Computed values

rhombohedral ordered Hg0.4Cd0.6Te in R3m, (11-20) in-plane biaxial strain of +1% by DFT-r2SCAN -> computed E_g (direct) 0.209 eV
MgPb2SnSe4 in C2/m, (010) surface, 8.3 Å film by DFT-HSE06 -> computed E_g (direct) 1.831 eV
rhombohedral ordered In0.5Ga0.5N in R3m, (0001) in-plane biaxial strain of -1% by DFT-PBEsol -> computed E_g (direct) 0.189 eV [experiment: In0.5Ga0.5N (alloy, wurtzite, P63mc): band gap = 1.75 eV (film, 295 K, optical absorption)]
C5FeO5 in C2/c, at 1.5 GPa by HSE06+D3 -> computed E_g (direct) 4.843 eV
monoclinic AuCoS2 in P2/c by DFT-HSE06 -> computed E_g (direct) 0.793 eV
orthorhombic In3B2As5 in Imm2, (100) in-plane biaxial strain of -1.5% by DFT-HSE06 -> computed E_g (direct) 0.729 eV
orthorhombic potassium niobium oxide by RS-DDH -> computed E_g (direct) 4.833 eV
PbBi2Te2Se2 in P2/m, +1.5% uniaxial strain along [100] by revTPSS -> computed E_g (direct) 0.442 eV